Calculated properties

As measured, CuY (Pm-3m) has a bulk modulus of 70.1 GPa (single crystal, from measured single-crystal elastic constants). With MACE-MPA-0 (machine-learned potential), we obtain for B2 CuY a B_0 of 71 GPa.

With r2SCAN+rVV10, we obtain for G-phase Mn6Ni16Si7 a D_calc of 7.32 g/cm³, an E_hull (compound itself excluded from the hull) of -31 meV per atom, a cohesion energy of 5.11 eV atom⁻¹ and a N(E_F) of 0.60 per eV per atom.

Calculations on a two-dimensional structure of F4Sn (I4/mmm, #139) (2L) with PET-MAD-S 1.6+D3(BJ) (machine-learned potential) yield a cleavage energy E_cl of 0.51 J/m2.

Calculations on ClH3Li4 (Pm-3m, #221) with PET-OMAD-S (machine-learned potential) yield a mean atomic volume of 11.3 A^3/atom.

Calculations on GeNi(010) (Pmmn, #59) (film 6.7 angstroms in thickness) with r²SCAN yield an E_vac − E_F of 4.65 eV.

Calculations on HfO4Zr (Pc, #7) with DFT-LDA yield a calculated band-gap energy of 3.71 eV.

Calculations on KCa7 (Fm-3m) with r²SCAN yield a lowest plasma energy ħω_p over all polarisations of 4.08 eV, a solar absorptance of a flat surface of 23 %, a localised surface plasmon Q factor (−ε_1/ε_2) for 633 nm light of 2.58, a R(633 nm) of 80 %, a luminous transmittance in daylight (10 nm film) of 70 % and a polarization-dependent reflectance difference (633 nm) of 0 points.

As measured, YTaO4 (C2/c) has a band gap of 5.0 eV (transmittance). Calculations on M-YTaO4 (C2/c) with HSE yield a calculated band-gap energy of 5.74 eV.

With RPBE, we obtain for CuNiSb2(010) (Pnnm, #58) a ΔE_C (RPBE) of 4.19 eV, an adsorption energy of CH3 calculated with the RPBE functional of 1.09 eV and a C adsorption energy minus CH3 adsorption energy (RPBE) of 3.09 eV.

In experiments on O2Sb (phase not stated), the optical gap is 2.95 eV (UV spectroscopy). In experiments on O2Sb (Pna21), the band gap is 3.26 eV (powder, UV-vis absorption at room temperature). Calculations on beta-O2Sb with HSE yield a calculated minimum direct band gap of 3.55 eV and a calculated SOC-corrected band gap of 3.48 eV.

With r²SCAN, we obtain for AsLa3Sb2 (P-3m1, #164) a net spin moment of 0.00 μB per atom.

Calculations on La2CuPO2 (P63/mmc) with GGA-PBE yield a net spin moment of 0.00 μB per atom.

With r2SCAN+rVV10, we obtain for AsBiSeTe2 (R3m, #160) (remark: without LO-TO splitting) a maximum zone-center phonon frequency (no LO-TO splitting) of 195 1/cm.

With r²SCAN, we obtain for an arsenic dopant on a sulfur site (As_{S}) (next to 2 Cd and 2 Hg) in CdHg4S5 (Imm2, #44) (dopant: As, 10%) an a-axis length of 4.219 Å, a lattice parameter b of 21.18 Å, a c of 5.865 Å, an avg. dopant–NN distance (4 neighbors) of 2.565 Å and a relative change in volume per atom of 0.692 %.

Calculations on CeNi2P2 (I4/mmm, #139) with r²SCAN yield a maximum local moment m_max of 0.70 Bohr magnetons, a magnetization of 0.00 T, a Fermi-level spin polarization magnitude of 0.0 % and a FM stabilisation energy against the most favourable competing order of -4 meV per magnetic atom.

Calculations on AcCsMgTe3 (Cmcm, #63) with GGA-PBEsol yield a calculated minimum direct band gap of 2.06 eV.

With r²SCAN, we obtain for HfNiBe (P4/nmm) a mean atomic volume of 13.4 A^3/atom.

With r²SCAN, we obtain for OsBe2 (P-62m) a D_calc of 10.63 g/cm³, an E_hull (compound itself excluded from the hull) of 423 meV per atom, a cohesion energy of 5.14 eV atom⁻¹ and a N(E_F) of 0.35 per eV per atom.

Experimentally, CZr (Fm-3m) has a volume of 12.98 Å³/atom (298 K, diffraction). With r²SCAN, we obtain for rock salt CZr (Fm-3m, #225) a mean atomic volume of 13.1 A^3/atom.

With HSE06@PBE, we obtain for AlGeHSr (P3m1, #156) ((0001) biaxial strain, ε = -1%) a calculated minimum direct band gap of 1.868 eV.

Calculations on AlN2Sc (P-4m2, #115) (at the lattice parameters of GaAlN2) with GGA-PBEsol yield an effective mass of electrons of 0.56 m0.

With GGA-PBEsol, we obtain for NTiW (Pmn21, #31) an electronic DOS in a window of about ±0.2 eV centered on the Fermi energy of 0.490 states/eV per atom, an arithmetic mean of the Voigt and Reuss shear moduli of 154.7 GPa, a Hill-averaged Young's modulus of 393.6 GPa, a direction-averaged Drude plasma frequency of 4.664 eV, a direction-averaged ρλ of 10.79 10⁻¹⁶ Ω m² and a polycrystalline Poisson's ratio ν (Hill average) of 0.273.

With PET-MAD-S 1.6+D3(BJ) (machine-learned potential), we obtain for a two-dimensional structure of 2H epsilon-GaSe (1-layer-thick film) a cleavage energy E_cl of 0.30 J/m2.

With GGA-PBEsol, we obtain for cubic BN an effective mass of electrons of 0.38 m0.

Calculations on AlBP2 (P3m1, #156) (under uniaxial strain of +3% in the [1-100] direction) with DFT-LDA yield a strain energy of 7.997 meV per atom and a uniaxial tensile stress (negative in compression) of 5.436 GPa.

With r2SCAN+rVV10, we obtain for Li4Sb2Sr (R-3m, #166) a formation energy from the elements of -0.91 eV atom⁻¹.

With r²SCAN, we obtain for AsBa2F2Mn2Sb (P4mm, #99) a D_calc of 5.52 g/cm³, an E_hull (compound itself excluded from the hull) of 8 meV per atom and a cohesion energy of 4.36 eV atom⁻¹.

Calculations on neutral lithium in an interstitial position (Li_{i}) in C2SiW (P3m1, #156) (32-atom supercell, referenced to the pure elements) with GGA-PBEsol yield a formation enthalpy of 0.77 eV.

With DFT-LDA, we obtain for LiAl(CN2)2 (Pnnm) a mean atomic volume of 9.4 A^3/atom.

Calculations on Ge2LaRe4 (Cmmm, #65) with r²SCAN yield a mean atomic volume of 18.2 A^3/atom.

With PET-OMAD-S (machine-learned potential), we obtain for Al3AsP2 (P3m1, #156) a formation energy from the elements of -0.52 eV atom⁻¹.

With r2SCAN+U+rVV10, we obtain for MnI2 (Pnnm) an E(lowest non-altermagnetic order) − E(lowest altermagnetic order) of 8.6 meV per magnetic atom.